DFT-r2SCAN predicts that Y₆Au₂Se (yttrium gold selenide) (space group P2₁/c) has a ρλ product along the least favorable axis of 56.8 ×10⁻¹⁶ Ω m² and a transport spin polarization Pt of -33 %.
DFT-r2SCAN gives LaTaSe₃ (lanthanum tantalum selenide) (space group C2/m) an imaginary dielectric function ε2 (interband only) at 0.5 eV of 4.1, an imaginary dielectric function ε2 (interband only) at 0.75 eV of 3.1, an imaginary dielectric function ε2 (interband only) at 1 eV of 3.4, an imaginary dielectric function ε2 (interband only) at 1.25 eV of 2.8, an imaginary dielectric function ε2 (interband only) at 1.5 eV of 2.6 and an imaginary dielectric function ε2 (interband only) at 2 eV of 3.8.
MS2 gives GeIn₂S₄ (space group C2/m) a me* of 0.25 m0.
DFT-HSE06 gives Ge₂SeS (space group Pmc2₁) a computed electronic band gap of 1.55 eV. When Ge2SeS (alloy, Pnma) is measured, the band gap is 1.38 eV (polarised absorption and photoreflectance).